First-principles data

Task: estimate the PBEsol+DMFT result for Ti2WIn [P4/mmm] (ε_[110] = +2%, uniaxial).
Answer: Sommerfeld constant 6.856 mJ/(mol K²)

As measured, RuS2 (Pa-3) at ambient pressure has a heat capacity of 60.81 J/(mol K) (powder, 298.15 K, adiabatic calorimetry). As measured, RuS2 (cubic, Pa-3) at ambient pressure has a standard entropy of 48 J/(mol K) (298 K).
Task: estimate the r2SCAN result for laurite (RuS2) (pressure: 9 GPa).
Answer: softest optical mode frequency at q = 0 (negative if unstable) 186.9 1/cm, mean linear expansion coefficient α at room temperature 4.986 10⁻⁶/K, average Grüneisen parameter at room temperature 1.438, constant-pressure heat capacity (Cp) at room temperature 60.87 J/(mol K) and entropy at 298.15 K 52.74 J/(mol K)

Q: What does r²SCAN+rVV10 give for BaSr3Pd2 [C2/m]?
A: The E_hull is 22 meV atom⁻¹, the cohesive energy is 3.24 eV per atom, the total DOS at the Fermi energy is 0.43 per eV per atom, the bare electronic specific heat coefficient γ is 6.12 mJ/(mol K²) and the density ρ is 4.50 g/cm3.

Task: estimate the PBEsol+DMFT result for Ti2Mo2C3 [P-1].
Answer: Sommerfeld constant 8.484 mJ/(mol K²)